Simulation summary

IrAgCuIn in Pmmm, -0.75% biaxial strain in the (001) plane
functional: vdW-DF-C09
calculated band gap: 0.00 eV

BeSiC in #63
functional: HSE06
calculated band gap: 0.00 eV

Cu2WSe4 (copper tungsten selenide) in #121
functional: HSE06+D3
calculated band gap: 1.85 eV

MgO (magnesium oxide) in #225, biaxial ε∥ = -1%, (001) plane
functional: HSE06
calculated band gap: 6.54 eV
measured: unstrained MgO (Fm-3m): band gap = 7.7 eV (direct, optical)

HgBiCsSe3 in #63
functional: HSE06
calculated band gap: 1.74 eV

SnZnTeO6 in #149
functional: HSE06
calculated band gap: 3.40 eV

SiGe in #51, 2:2 superlattice
functional: LAK
calculated band gap: 0.89 eV
measured: Si0.5Ge0.5 (alloy, amorphous): optical gap = 1.45 eV (film, hydrogenated a-Si,Ge:H, about 50 at.% Ge, glow discharge, Tauc plot)

scheelite-type calcium molybdate
functional: HSE06
calculated band gap: 4.88 eV
measured: band gap = 3.79 eV (tetragonal scheelite, powder, UV-vis diffuse reflectance)

c-boron phosphide, biaxial ε∥ = -2.4%, (001) plane
functional: PBE0
calculated band gap: 2.34 eV
measured: unstrained BP (F-43m): band gap = 2.0 eV (298 K)

LiIO3 in P63
functional: PBE0@PBE
calculated band gap: 5.33 eV
measured: band gap = 4.0 eV (298 K)

ZnKCs2H5 in #140
functional: HSE06
calculated band gap: 3.40 eV

K2NiF4-type barium orthostannate
functional: WC
calculated band gap: 2.77 eV

rock-salt magnesium selenide in #225, +1.5% axial strain in the [110] direction
functional: r2SCAN
calculated band gap: 2.29 eV
measured: unstrained MgSe (zinc blende, F-43m): band gap = 4.05 eV (300 K)

Mg3NbN in P-3m1
functional: PBEsol
calculated band gap: 0.00 eV

YbMg2Sb2 in P-3m1
functional: HSE06
remark: 4f levels left out
calculated band gap: 1.16 eV

Nb2TiO6 in #136
functional: r2SCAN
calculated band gap: 0.00 eV

GaP (gallium phosphide), slab model of the (11-20) surface, slab thickness of about 8 Å
functional: HSE06@PBE
calculated band gap: 2.44 eV

Li2RbSbS4 in #121
functional: HSE06
calculated band gap: 3.34 eV

cubic cadmium telluride in #216, pressure: 2 GPa
functional: PBEsol
calculated band gap: 0.80 eV
measured: CdTe (F-43m) at ambient pressure: band gap = 1.45 eV (298 K)

alpha-magnesium antimonide, pressure: 2 GPa
functional: r2SCAN+rVV10
calculated band gap: 0.41 eV
measured: Mg3Sb2 (hexagonal, P-3m1) at ambient pressure: band gap = 0.82 eV

CsYTe2 in R-3m
functional: DD-RSH-CAM with spin-orbit coupling
calculated band gap: 2.04 eV

BiAsS4 in I41/a
functional: HSE06@PBE
calculated band gap: 0.92 eV

Al3InAs4 in #215
functional: GW (G₀W₀@PBE)
calculated band gap: 2.08 eV

BiInCs2H2 in #44
functional: G0W0 with spin-orbit coupling
calculated band gap: 1.82 eV